First-principles data

We ran r2SCAN meta-GGA on NH4GdP4O12 (space group C2/c) and found that its 2p orbital population per N atom (occupied states) is 4.2, its VBM-referenced center of mass of the occupied N 2p partial DOS is -6.76 eV, its 1s orbital population per H atom (occupied states) is 0.4, its VBM-referenced center of mass of the occupied H 1s partial DOS is -6.90 eV, its 5d orbital population per Gd atom (occupied states) is 1.1 and its VBM-referenced center of mass of the occupied Gd 5d partial DOS is -3.56 eV.
When orthorhombic neodymium gallate is calculated with revTPSS (remark: 4f levels left out), the computed minimum direct energy gap is 3.95 eV. In experiments on it, the smallest direct gap is 6.29 eV (generalized ellipsometry).
When amorphous Si74C13N13 at 2.398 g/cm³ is calculated with r²SCAN+rVV10 (remark: a learned potential made the glass), the harmonic specific heat at 100 K is 0.252 J g⁻¹ K⁻¹, the harmonic specific heat at 150 K is 0.425 J g⁻¹ K⁻¹, the harmonic specific heat at 200 K is 0.563 J g⁻¹ K⁻¹, the harmonic specific heat at 250 K is 0.665 J g⁻¹ K⁻¹, the harmonic specific heat at 300 K is 0.742 J g⁻¹ K⁻¹ and the harmonic specific heat at 400 K is 0.841 J g⁻¹ K⁻¹.
We ran r2SCAN meta-GGA on Y5Zr3 (space group Cmmm) and found that its energy above the convex hull is 171 meV per atom, its cohesive energy per atom is 4.54 eV atom⁻¹ and its calculated density is 5.22 g/cm3.
When VRhAs (space group P-62m) is calculated with r²SCAN + spin-orbit coupling, the magnetocrystalline anisotropy K is 0.24 MJ/m³ and the magneto-crystalline anisotropy energy E_MCA is 0.066 meV per magnetic atom.
We ran HSE06 hybrid DFT on CaFeInO₄ (space group Cmcm) and found that its magnitude of the largest Fe magnetic moment within atomic spheres is 3.80 μ_B and its magnitude of the largest O magnetic moment within atomic spheres is 0.16 μ_B.
When Mg₈Pt₂In (space group C2/m) is calculated with r2SCAN meta-GGA, the mean Bader basin volume V_Bader of Mg is 8.9 Å³, the mean Bader basin volume V_Bader of Pt is 53.8 Å³ and the mean Bader basin volume V_Bader of In is 55.1 Å³.
When Bi₂FeO(SeO₃)₂Cl₃ (space group P2₁/m) is calculated with r²SCAN+U+rVV10, the root-mean-square displacement of Bi along one axis at 0 K is 0.036 angstrom, the root-mean-square displacement of Fe along one axis at 0 K is 0.041 angstrom, the root-mean-square displacement of Se along one axis at 0 K is 0.038 angstrom, the root-mean-square displacement of Cl along one axis at 0 K is 0.061 angstrom and the root-mean-square displacement of O along one axis at 0 K is 0.060 angstrom.
We ran HSE06 hybrid DFT on C₉H₁₃Cl₂CuN₃ (space group P-1) and found that its computed electronic band gap is 3.22 eV.
When CaV₂O₅ (space group Pmmn) (calculated at 600 K) is calculated with r²SCAN+U, the phononic part of the thermal conductivity for heat flow along the crystallographic a axis is 4.3 W m⁻¹ K⁻¹, the phonon thermal conductivity along b is 3.7 W m⁻¹ K⁻¹ and the κ_ph ∥ c is 2.3 W m⁻¹ K⁻¹.
When RbSrRuO₃ (space group C2/m) is calculated with r2SCAN meta-GGA, the Θ_CW is -587 K.
We ran r²SCAN+rVV10 on Al(111) deposited on HoRh(110) and found that its work per unit area to separate the interface into two free surfaces is 2.66 J m⁻², its shortest nearest-neighbor distance across the interface is 2.40 angstrom and its CPD is 0.309 eV.
We ran HSE06 hybrid DFT on Sn5GeSe6 (space group C2/m) and found that its computed band gap with SOC is 0.14 eV.
When CoAl₂Br₈ (space group C2/m) is calculated with r²SCAN+U+rVV10, the mean Bader basin volume V_Bader of Co is 11.7 Å³, the mean Bader basin volume V_Bader of Al is 5.3 Å³ and the mean Bader basin volume V_Bader of Br is 38.0 Å³.
When silicon monotelluride (space group Cm) is calculated with r²SCAN and r²SCAN+rVV10, the ion-clamped dielectric constant is 10.3, the ionic part of the relative permittivity is 2.15, the optical refractive index is 3.21, the birefringence magnitude is 0.796, the below-bandgap Fresnel reflectance is 0.276 and the electronic polarizability is 11.1 Å³ per formula unit.
We ran r2SCAN meta-GGA on CoNi (space group P-6m2) and found that its mean interband ε″ (800–2500 nm) is 32.
When ZrTa2N (space group P4/nmm) is calculated with r2SCAN meta-GGA, the energy width ΔE of the hyperbolic window is 0.00 eV and the mean interband ε″ (800–2500 nm) is 43.
We ran r²SCAN+rVV10 on RbPrCdSe₃ (space group Cmcm) and found that its volume is 31.1 Å³ per atom.
We ran r2SCAN meta-GGA on Y₂MgFe₂ (space group P4/mbm) and found that its nearest-neighbour spacing d(Fe–Fe) is 2.36 angstrom, its minimum Y–Fe interatomic distance is 2.95 angstrom and its minimum Mg–Fe interatomic distance is 2.99 angstrom.
We ran r2SCAN meta-GGA on CoPd₃ (space group R-3m) and found that its local magnetic moment on Co is 2.26 μ_B. Experimentally, CoPd3 (alloy, Fm-3m) has an ordered moment of 2 μB (for Co, neutron diffuse scattering).
We ran HSE06 hybrid DFT on selenium-site fluorine in MgBeSe₂ (space group I-42d) and found that its ε(+1/−1) − E_v is 3.04 eV and its E_c − ε(+1/−1) is 0.61 eV.
We ran HSE06 hybrid DFT on Ca₃Si₂P₄ (space group P2₁/c) and found that its computed electronic band gap is 1.53 eV.
We ran HSE06 hybrid DFT on Fe₄IrNiSi₂ (space group P-4m2) and found that its electronic DOS in a window of about ±0.2 eV centered on the Fermi energy is 0.185 states/eV per atom, its spin polarization around the Fermi energy is 57.49 % and its highest spin magnetic moment among all atomic sites is 3.188 μ_B.
When AgInC₄N₄ (space group P-43m) is calculated with DFT (PBEsol), the E_f is 0.56 eV atom⁻¹.